Experimental results

As measured, Li3GaN2 (fluorite-derived, Ia-3, 96 atoms per cell) is found to have a conventional cell volume of 882.5 Å³.
As measured, YMnO3 (Pnma, 20 atoms per cell) is found to have a conventional cell volume of 226.5 Å³.
Er3Al5O12 (garnet, Ia-3d, Z = 8) was studied experimentally, and its conventional cell volume equals 1712 Å³.
As measured, Cs11Tl6Cl29 (C2/m, Z = 2, diffraction) is found to have a conventional cell volume of 2960 Å³.
Hg2GeSe4 (I-4, Z = 2, diffraction) was studied experimentally, and its conventional cell volume equals 363 Å³.
VB2 (AlB2 type, P6/mmm, Z = 1, approximate) was studied experimentally, and its conventional cell volume equals 23.77 Å³.
H6C5S5Br2 (P-1, Z = 2, 150 K, diffraction) was studied experimentally, and its conventional cell volume equals 567.8 Å³.
As measured, Cr2N (hexagonal, P-31m, 9 atoms per cell) is found to have a conventional cell volume of 87.08 Å³.
As measured, BaGd2ZnO5 (Pnma, Z = 4, diffraction) is found to have a conventional cell volume of 516.8 Å³.
As measured, CrF5 (Pbcm, Z = 4) is found to have a conventional cell volume of 325.5 Å³.
As measured, H2C3NF3 (P212121, Z = 4, 163 K, diffraction) is found to have a conventional cell volume of 453 Å³.
As measured, Fe2Nb (MgZn2 type, P63/mmc, Z = 4, X-ray diffraction) is found to have a conventional cell volume of 159.8 Å³.
As measured, CuH2SiO4 (dioptase (phenacite type), R-3, hexagonal axes, 144 atoms per cell, 298 K, X-ray diffraction) is found to have a conventional cell volume of 1442 Å³.
As measured, AuMg (CsCl type, Pm-3m, 2 atoms per cell) is found to have a conventional cell volume of 34.65 Å³.
GdTa7O19 (P-6c2, 54 atoms per cell, single crystal, 100 K, single-crystal XRD) was studied experimentally, and its conventional cell volume equals 664.6 Å³.
TlSbF4 (P21/c, Z = 4, diffraction) was studied experimentally, and its conventional cell volume equals 433 Å³.
As measured, Ca2PbAu2 (P4/mbm, Z = 2, 293 K, diffraction) is found to have a conventional cell volume of 247.2 Å³.
C7H8O5 (C2/c, 80 atoms per cell, diffraction) was studied experimentally, and its conventional cell volume equals 741 Å³.
As measured, MgAl2O4 (Fd-3m, 56 atoms per cell, diffraction) is found to have a conventional cell volume of 521.7 Å³.
As measured, ZnSe (F-43m, Z = 4, diffraction) is found to have a conventional cell volume of 180.4 Å³.
DyFe2Ge2 (I4/mmm, 10 atoms per cell, diffraction) was studied experimentally, and its conventional cell volume equals 163.6 Å³.
As measured, EuS (Fm-3m, Z = 4, diffraction) is found to have a conventional cell volume of 212.7 Å³.
Co2Ge (orthorhombic Co2Si-type, Pnma, Z = 4, XRD) was studied experimentally, and its conventional cell volume equals 139.2 Å³.
SrNbO3 (cubic perovskite, Pm-3m, 5 atoms per cell) was studied experimentally, and its conventional cell volume equals 64.96 Å³.